Calculated properties

r2SCAN with HSE06 band edges run on chalcopyrite AgGaS2 (I-42d), S on Ga's site, in the growth that favours it most finished: ΔH_f (E_F = E_VBM + E_g/2) = 2.32 eV
AM05 run on TaW₂Mo intermetallic (Fm3̄m) (remark: doubtful: it includes the strain energy of another functional's geometry) finished: ΔE_f = -0.07 eV/atom
DFT-HSE06 run on GaAlSi₂As₂ (P6₃mc) finished: electron complexity factor (HSE06) = 15.2, effective mass m* of electrons along the axis of largest mass from the HSE06 hybrid functional = 1.00 m_e, assured electron Fermi-surface complexity factor N_v*K* at the HSE06 level = 15.2, assured HSE06 electron DOS effective mass = 2.29 m_e, limited electron m*_DOS (HSE06) = 2.29 m_e
r2SCAN+U run on barium indium tungsten oxide (Ba₂InWO₆) (I4/mmm) finished: G = 79.2 GPa, Young's modulus of elasticity = 203 GPa, Poisson ratio (ν) = 0.29, mass per unit volume = 7.82 g/cm^3, incompressibility K = 158 GPa, Ranganathan–Ostoja-Starzewski anisotropy index = 0.09
r2SCAN+rVV10 shifted to the HSE06 gap run on RbNpTeSe (R3m) finished: computed absorption onset energy minus bandgap = 0.04 eV, lowest photon energy with direct absorption coefficient α_dir ≥ 10 μm⁻¹ = 2.37 eV, 589 nm absorption coefficient due to k-conserving transitions = 6.5 per μm, ideal solar conversion efficiency of a 0.5 micron thick PV cell without phonon-assisted absorption = 25.2 %
r2SCAN+rVV10 run on barium tin arsenide (Ba₁₄Sn₃As₁₂) (R3) finished: hole effective mass in the ab plane = 14 m_e, hole effective mass along the c axis = 10 m_e
DFT-r2SCAN run on MgCr2HfS6 (R3) finished: Cr 3d orbital occupancy per atom = 4.7, DOS-weighted average of E − E_VBM over occupied Cr 3d states = -2.19 eV, Hf 5d orbital occupancy per atom = 2.5, S 3p orbital occupancy per atom = 4.8, DOS-weighted average of E − E_VBM over occupied S 3p states = -2.65 eV
DFT-r2SCAN run on V₅Cr intermetallic (Cmmm) (remark: metallic, and in good metals electrons carry most of the heat) finished: Pugh's ductility index (B/G) = 5.10, P-wave velocity V_P = 5.63 km/s, speed of sound (transverse waves) = 2.22 km/s, v_m = 2.51 km/s, T_Debye = 319 K, minimum lattice thermal conductivity = 1.0 W/mK
DFT-r2SCAN run on Cu₃Mn intermetallic (R3̄m) (remark: not the ground state) finished: lowest zone-centre optic mode frequency (negative when imaginary) = -33.75 cm^-1
r2SCAN and r2SCAN+rVV10 run on BaGa₂Se₂S₂ (Cccm) finished: static dielectric constant κ = 8.8
r2SCAN+rVV10 run on FeAs2O (Pmc21) (remark: elastically unstable) finished: mass per unit volume = 4.83 g/cm^3
PET-OMat-S (machine-learned potential) run on Pt2Pb3Se3Te2 (R-3m) finished: K_0 = 60 GPa
vdW-DF-cx run on wolframite-type magnesium tungstate (P2/c) finished: computed band gap = 3.24 eV [observed: band gap = 4.06 eV (wolframite, monoclinic)]
r2SCAN+rVV10 shifted to the HSE06 gap run on ZnSnSbP (Cc) finished: computed absorption onset energy minus bandgap = 0.18 eV, lowest photon energy with direct absorption coefficient α_dir ≥ 10 μm⁻¹ = 1.85 eV, 589 nm absorption coefficient due to k-conserving transitions = 24 per μm, ideal solar conversion efficiency of a 0.5 micron thick PV cell without phonon-assisted absorption = 26.6 %
DFT-r2SCAN run on VW6Cr (Cmmm) (remark: metallic, and in good metals electrons carry most of the heat) finished: Pugh's ductility index (B/G) = 2.08, P-wave velocity V_P = 5.42 km/s, speed of sound (transverse waves) = 2.94 km/s, v_m = 3.28 km/s, T_Debye = 395 K, minimum lattice thermal conductivity = 1.0 W/mK
HSE06+SOC run on BiCuSnS4 (Imma) finished: Seebeck coefficient α at room temperature without doping = -271 μV/K, Seebeck coefficient α at 600 K without doping = -146 μV/K, Seebeck coefficient α at 900 K without doping = -118 μV/K